First-principles data

CsTl2SbBr6 [R3] by r2SCAN+rVV10 -> mh (∥ ab) 2.4 m_e, hole effective mass along [001] 8.7 m_e
EuBi2O4I [P4/mmm] by r²SCAN -> mh (∥ ab) 0.66 m_e, hole effective mass along [001] 7.2 m_e
NaLiMgCl4 [Imma] by r²SCAN -> effective hole mass parallel to a 1.3 m_e, hole effective mass along [001] 10 m_e, hole effective mass along the b axis 27 m_e
Cu3PdCl8 [C2/m] by r2SCAN+rVV10 -> hole effective mass mh* at 18° from the (100) normal 2.1 m_e, hole effective mass along the b axis 8.3 m_e, effective mass of holes at 18° to the c-axis 10 m_e
NaLiPbF6 [P-31c] by r²SCAN -> mh (∥ ab) 31 m_e, hole effective mass along [001] 12 m_e
C14H11NO4 [C2/c] by r2SCAN+rVV10 -> effective mass of holes at 8° to the c-axis 1.6 m_e, hole effective mass mh* at 8° from the (100) normal 11 m_e, hole effective mass along the b axis 24 m_e
CsTlCdCl6 [P312] by r2SCAN+rVV10 -> mh (∥ ab) 7.2 m_e, hole effective mass along [001] 44 m_e
K2InTiBr6 [P-1] by r2SCAN+U+rVV10 -> hole eff. mass (18° from [101]) 1.0 m_e, hole eff. mass (11° from [1−1−1]) 1.7 m_e, hole eff. mass (24° from [11−1]) 2.4 m_e
Y2ZnPtO6 [P2_1/c] by r²SCAN -> hole effective mass mh* at 23° from the (100) normal 1.5 m_e, hole effective mass along the b axis 1.8 m_e, hole eff. mass (3° from [10−1]) 3.1 m_e
Li2SmGdF8 [I-4] by r²SCAN -> mh (∥ ab) 26 m_e, hole effective mass along [001] 22 m_e
orthorhombic FeSi2 by r²SCAN -> effective hole mass parallel to a 0.35 m_e, hole effective mass along the b axis 0.41 m_e, hole effective mass along [001] 0.44 m_e; vs measured: hole mass 0.9 m_e (multi-band fit to Udono's measured conductivity)
CaFeAmO4 [Cmc2_1] by r2SCAN+U -> hole effective mass along [001] 4.3 m_e, hole effective mass along the b axis 6.6 m_e, effective hole mass parallel to a 10 m_e